First-principles data

[DFT-PBEsol] zinc-blende GaAs (F-43m), at 4 GPa: isotropic Poisson ratio (VRH) = 0.283, longitudinal wave velocity of the polycrystalline aggregate = 5.149 km s⁻¹, polycrystalline shear wave velocity = 2.834 km s⁻¹, Debye temperature ΘD from the average sound velocity = 337.8 K [observed: GaAs (F-43m) at ambient pressure: Poisson's ratio = 0.244 (isotropic average of measured elastic constants), longitudinal speed of sound = 5.2 km/s (293 K), transverse speed of sound = 3.35 km/s (single crystal, 300 K, piezoelectrically active shear mode); GaAs (zincblende, F-43m) at ambient pressure: Debye temperature = 340 K]
[rev-vdW-DF2] rock-salt PbTe: isotropic Poisson ratio (VRH) = 0.247, longitudinal wave velocity of the polycrystalline aggregate = 3.017 km s⁻¹, polycrystalline shear wave velocity = 1.749 km s⁻¹, Debye temperature ΘD from the average sound velocity = 175.0 K [observed: Poisson's ratio = 0.256 (isotropic average of measured elastic constants), longitudinal speed of sound = 2900 m/s (NaCl type), transverse speed of sound = 1610 m/s (rock-salt, ultrasonic), Debye temperature = 130 K (rock salt, 300 K)]
[DFT-PBEsol] ZnO (F-43m), -2.4% uniaxial strain along [110]: isotropic Poisson ratio (VRH) = 0.384, longitudinal wave velocity of the polycrystalline aggregate = 5.899 km s⁻¹, polycrystalline shear wave velocity = 2.559 km s⁻¹, Debye temperature ΘD from the average sound velocity = 379.1 K [observed: unstrained ZnO (P63mc): transverse speed of sound = 2.945 km/s (300 K); unstrained ZnO (hexagonal, point group 6mm, P63mc): longitudinal speed of sound = 6400 m/s (single crystal, extensional mode); unstrained ZnO (wurtzite, P63mc): Poisson's ratio = 0.353 (single crystal, average computed from measured stiffnesses), Debye temperature = 416 K (extrapolated to 0 K)]
[LAK] rock-salt NaBr (Fm-3m, #225): isotropic Poisson ratio (VRH) = 0.239 [observed: Poisson's ratio = 0.264 (NaCl structure, polycrystal, 298 K, Voigt-Reuss-Hill average of single-crystal constants, from single-crystal elastic constants)]
[DFT-PBEsol] LuIn3 (Pm-3m): isotropic Poisson ratio (VRH) = 0.303, longitudinal wave velocity of the polycrystalline aggregate = 3.305 km s⁻¹, polycrystalline shear wave velocity = 1.756 km s⁻¹, Debye temperature ΘD from the average sound velocity = 205.0 K [observed: Debye temperature = 151 K (single crystal, Grüneisen-Bloch fit to resistivity)]
[DFT-PBE] 3C-SiC: isotropic Poisson ratio (VRH) = 0.160, HV (empirical estimate) = 28.23 GPa, longitudinal wave velocity of the polycrystalline aggregate = 12.07 km s⁻¹, polycrystalline shear wave velocity = 7.678 km s⁻¹, Debye temperature ΘD from the average sound velocity = 1148 K [observed: Poisson's ratio = 0.14 (3C (β)), Vickers hardness = 2500 kgf/mm² (β, pressureless-sintered dense commercial ceramic), longitudinal speed of sound = 11.2 km/s (cubic), Debye temperature = 1200 K (3C, 300 K); SiC (phase not stated): transverse speed of sound = 7.74 km/s (ceramic, SiC-B grade, density 3.23 g/cm3)]
[PBE+U] ZnZrF6 (Fm-3m): isotropic Poisson ratio (VRH) = 0.345, longitudinal wave velocity of the polycrystalline aggregate = 6.232 km s⁻¹, polycrystalline shear wave velocity = 3.028 km s⁻¹, Debye temperature ΘD from the average sound velocity = 396.6 K
[DFT-PBEsol] gersdorffite-P213 (NiAsS): isotropic Poisson ratio (VRH) = 0.277, longitudinal wave velocity of the polycrystalline aggregate = 5.952 km s⁻¹, polycrystalline shear wave velocity = 3.307 km s⁻¹, Debye temperature ΘD from the average sound velocity = 447.4 K